orthorhombic MoSi$_2$ (molybdenum disilicide) [Cccm, orthorhombic] by r²SCAN → cell volume per atom 13 A^3/atom; vs experiment: MoSi2 (I4/mmm): volume = 13.42 Å³/atom (diffraction)
NiAs-type CrTe [P63/mmc] by r²SCAN → E$_f$ -0.4 eV/atom
SrMgF4 [I41/a] by r²SCAN → E$_f$ -4.0 eV/atom
orthorhombic SrB$_2$S$_4$ [Cccm, orthorhombic] by r²SCAN → √⟨u_a²⟩ of Sr at 298 K 0.119 Å, √⟨u_b²⟩ of Sr at 298 K 0.096 Å, rms displacement of Sr along c at 298 K 0.097 Å, √⟨u_a²⟩ of B at 298 K 0.079 Å, √⟨u_b²⟩ of B at 298 K 0.095 Å, rms displacement of B along c at 298 K 0.096 Å
Cd3Be2Se4Te [R3m] by PET-OMAD-S+D3(BJ) (machine-learned potential) → elastic stiffness coefficient c$_{44}$ 16.73 GPa, Hill-averaged Poisson ratio 0.353, v$_L$ (polycrystal) 3.820 km/s, polycrystalline transverse sound velocity 1.823 km/s, θ$_D$ from the mean sound velocity 212.7 K
tetragonal Ba$_5$BiSbO$_2$ [P4/mmm, tetragonal] by r²SCAN+rVV10 → electron density-of-states effective mass 0.29 mₑ, effective density of states at the conduction band edge at room temperature 3.9e+18 cm^-3, gap to the next-higher conduction band 0.55 eV, hole mass 0.32 mₑ, m$_{dh}$* 0.56 mₑ, effective density of states in the valence band at room temperature 1.1e+19 cm^-3
ScMg2 [C2/m] by r²SCAN → density of states at the Fermi energy 0.60 per eV per atom
orthorhombic RbKCdSn [Pmmn, orthorhombic], gap: HSE06, wavelength: 589, thickness: 30 by r²SCAN with independent particles and HSE06's gap, at long wavelengths → n(0) (IPA) 3.33, long-wavelength birefringence in the independent-particle approximation 0.760